When the strontium gold scandium sulfide SrAuScS₃ [P2₁/m, no. 11] is calculated with DFT (r2SCAN), the root-mean-square displacement of strontium atoms along a at 298 K is 0.105 Å, the rms vibrational amplitude of Sr in the b direction at 298 K is 0.089 Å, the rms displacement of Sr along c at 298 K is 0.139 Å, the root-mean-square displacement of gold atoms along a at 298 K is 0.107 Å, the rms vibrational amplitude of Au in the b direction at 298 K is 0.088 Å and the rms displacement of Au along c at 298 K is 0.117 Å. We ran DFT (r2SCAN) on BaSi₇P₁₀ [P1, no. 1] (remark: signs depend on the cell's orientation) and found that its ionic contribution to the Pockels coefficient r11 is 0.55 pm/V, its ionic contribution to the Pockels coefficient r32 is 0.05 pm/V, its ionic contribution to the Pockels coefficient r43 is -0.15 pm/V, its ionic contribution to the Pockels coefficient r51 is -0.01 pm/V, its ionic contribution to the Pockels coefficient r13 is 0.02 pm/V and its ionic contribution to the Pockels coefficient r62 is -0.10 pm/V. We ran DFT (r2SCAN) on the silver vanadium sulfide AgV₂S₄ [C2/m, no. 12] and found that its stiffness coefficient c46 is -12.3 GPa. When the (11-20) surface of MgHfAs2 [R-3m] (11.4 Å film) is calculated with HISS+SOC (remark: doubtful: this k-mesh is coarse for a metal), the surface IP is 4.73 eV. We ran r²SCAN+rVV10 on Ru(0001) bonded to CaWO₄(001) and found that its interfacial distance is 1.80 Å. When YNiIrGe2 [P4/nmm] is calculated with DFT (r2SCAN), the unscreened intraband plasma energy is 4.15 eV, the smallest principal Drude plasma energy ħω_p is 2.73 eV, the energy of the lowest plasmon mode is 18.45 eV, the fraction of incident sunlight absorbed by an opaque specimen is 46 %, the T_vis of a 10 nm film is 25 % and the spectral extent of optical hyperbolicity is 0.00 eV. We ran r²SCAN+rVV10 on Sc5Sb4Te [I4/m] and found that its vibrational free energy F_vib at T = 50 K is 28 meV/atom, its vibrational free energy F_vib at T = 100 K is 23 meV/atom, its vibrational free energy F_vib at T = 200 K is 3 meV/atom, its vibrational free energy F_vib at T = 298 K is -29 meV/atom, its vibrational free energy F_vib at T = 600 K is -170 meV/atom and its vibrational free energy F_vib at T = 1000 K is -416 meV/atom. We ran PBE0-1/3 on Cu₃PSe₄ [Pmn2₁, no. 31] and found that its calculated energy band gap is 2.42 eV. When Cu3PSe4 (Pmn21) is measured, the band gap is 1.35 eV (optical band gap). We ran DFT (r2SCAN) on intermetallic BaIrAl₉ [P6₃/mmc, no. 194] and found that its bulk elastic modulus is 80 GPa. We ran MS1 on C₆H₆BrN [P2₁/m, no. 11] (at 3 GPa) (remark: doubtful) and found that its m_h* (harmonic average over directions) is 3.559 m0. When the strontium lanthanum manganese oxide SrLa₂Mn₂O₇ [I4mm, no. 107] is calculated with r²SCAN+U, the electronic DOS at the Fermi energy is 0.065 per eV per atom. We ran PET-OMAD-S+D3(BJ) (machine-learned potential) on BaAgSeF [P4/nmm] and found that its frequency of the lowest Γ-point optical mode (negative values denote imaginary frequencies) is 59.31 cm^-1. We ran HSE06+D3(BJ) on VMo₂S₄Te₂ [P3m1, no. 156] (constrained to the WMo₂S₄Te₂ lattice) and found that its largest atomic spin magnetic moment is 1.300 Bohr magnetons. We ran hybrid DFT (HSE06) on Rb2KPuF6 [P21/c] and found that its calculated E_g^dir is 3.63 eV. When the cesium silver iron bromide CsAgFe₂Br₈ [P3̄, no. 147] is calculated with r²SCAN+U+rVV10, the calculated E_g^dir is 1.66 eV. When the (100) surface of intermetallic Eu₅Pd₂ [C2/c, no. 15] (film thickness 8.2 Å) is calculated with DFT (PBEsol), the calculated energy band gap is 0.00 eV.